Computed values

HSE06 gives RbPdPSe$_4$ (space group #140) a calculated direct band gap of 2.39 eV and a calculated E$_{gap}$ with SO coupling of 2.14 eV.
HSE06 gives hexagonal YGaO3 (space group P63cm) a calculated direct band gap of 4.76 eV and a calculated E$_{gap}$ with SO coupling of 4.74 eV.
HSE06 gives K$_2$Sc$_2$PaSe$_6$ (space group #12) a calculated direct band gap of 1.84 eV.
HSE06 predicts that BaAgSb (space group #187) has a calculated direct band gap of 0.92 eV, a calculated E$_{gap}$ with SO coupling of 0.35 eV and a calculated minimum direct band gap with spin-orbit coupling of 0.75 eV.
r2SCANh gives WSiO5 (space group C2/c) a calculated direct band gap of 3.71 eV, a calculated E$_{gap}$ with SO coupling of 3.65 eV, a crystallographic density D$_x$ of 5.54 g/cm^3 and an energy relative to competing phases of 67 meV/atom.
r2SCAN+rVV10 predicts that C$_5$H$_9$N$_2$O$_8$Y (space group #20) has a calculated direct band gap of 5.13 eV.
r²SCAN gives Ba$_2$BiNbO$_6$ (space group #12) a calculated direct band gap of 2.43 eV and a calculated E$_{gap}$ with SO coupling of 2.01 eV. As measured, Ba2BiNbO6 (double perovskite, R-3) has a smallest direct gap of 3.24 eV (film, UV-vis transmission and reflection) and a band gap of 2.8 eV (film, 300 K, UV-vis-NIR absorption).
HSE06 gives potassium monofluorophosphate (space group #62) a calculated direct band gap of 6.41 eV and a calculated E$_{gap}$ with SO coupling of 6.41 eV.
r²SCAN gives RaSiO$_2$(OH)$_2$ (space group #14) a calculated direct band gap of 4.93 eV and a calculated E$_{gap}$ with SO coupling of 4.79 eV.
HSE06 predicts that Ca2SnIrO6 (space group P21/c) has a calculated direct band gap of 1.72 eV.
HSE06 predicts that Sr$_2$CaNpN$_4$ (space group #42) has a calculated direct band gap of 2.44 eV.
r²SCAN gives Cs₂Ag₃CeF₁₂ (space group C2, No. 5) a calculated direct band gap of 0.89 eV.
HSE06 predicts that Ba$_5$Bi$_2$OTe (space group #123) has a calculated direct band gap of 0.96 eV, a calculated E$_{gap}$ with SO coupling of 0.38 eV and a calculated minimum direct band gap with spin-orbit coupling of 0.38 eV.
HSE06 predicts that TlCuRhCl$_6$ (space group #5) has a calculated direct band gap of 1.98 eV and a calculated E$_{gap}$ with SO coupling of 1.93 eV.
HSE06 gives Ba2YAlO5 (space group P21/c) a calculated direct band gap of 5.38 eV and a calculated E$_{gap}$ with SO coupling of 5.37 eV.
r²SCAN predicts that FrAm(SO$_4$)$_2$ (space group #2) has a calculated direct band gap of 0.73 eV and a calculated E$_{gap}$ with SO coupling of 0.50 eV.
HSE06 gives cubic perovskite KPaO$_3$ a calculated direct band gap of 5.36 eV.
HSE06 predicts that C12H8BrF3N2O3 (space group P-1) has a calculated direct band gap of 3.06 eV and a calculated E$_{gap}$ with SO coupling of 3.03 eV.
HSE06 predicts that Fr$_2$PbI$_2$Cl$_2$ (space group #139) has a calculated direct band gap of 3.13 eV, a calculated E$_{gap}$ with SO coupling of 2.21 eV and a calculated minimum direct band gap with spin-orbit coupling of 2.21 eV.
HSE06 gives TlPb4Sb3O13 (space group R3m) a calculated direct band gap of 2.45 eV, a calculated E$_{gap}$ with SO coupling of 2.20 eV and a calculated minimum direct band gap with spin-orbit coupling of 2.34 eV.
HSE06 gives Ba$_2$CdUS$_6$ (space group #12) a calculated direct band gap of 2.03 eV, a calculated E$_{gap}$ with SO coupling of 1.79 eV and a calculated minimum direct band gap with spin-orbit coupling of 1.79 eV.
HSE06 gives Ge$_3$SeS$_2$ (space group #156) a calculated direct band gap of 0.67 eV and a calculated E$_{gap}$ with SO coupling of 0.67 eV.
r²SCAN gives Rb2Pb2(CO3)3 (space group I213) a calculated direct band gap of 4.07 eV and a calculated E$_{gap}$ with SO coupling of 3.64 eV.
HSE06 predicts that CsLiInBr3 (space group P21/m) has a calculated direct band gap of 3.70 eV and a calculated E$_{gap}$ with SO coupling of 3.64 eV.
r2SCAN+rVV10 predicts that C$_{13}$H$_{13}$Cl$_3$CuN$_4$O$_2$ (space group #2) has a calculated direct band gap of 1.60 eV.
r2SCAN+rVV10 gives Ga$_4$SnSb$_2$Te (space group #121) a calculated direct band gap of 0.46 eV.
r²SCAN gives SnP4O11 (space group P21/c) a calculated direct band gap of 4.83 eV and a calculated E$_{gap}$ with SO coupling of 4.71 eV.
r2SCAN+rVV10 gives thallium(III) selenide (space group #15) a calculated direct band gap of 0.97 eV and a calculated E$_{gap}$ with SO coupling of 0.72 eV.
r2SCAN+rVV10 gives GaHTe (space group Cm) a calculated direct band gap of 1.94 eV and a calculated E$_{gap}$ with SO coupling of 1.44 eV.
HSE06 gives RbCeTeSe (space group #160) a calculated direct band gap of 2.41 eV.
HSE06 gives Ga$_2$Si$_2$O$_7$ (space group #15) a calculated direct band gap of 5.94 eV.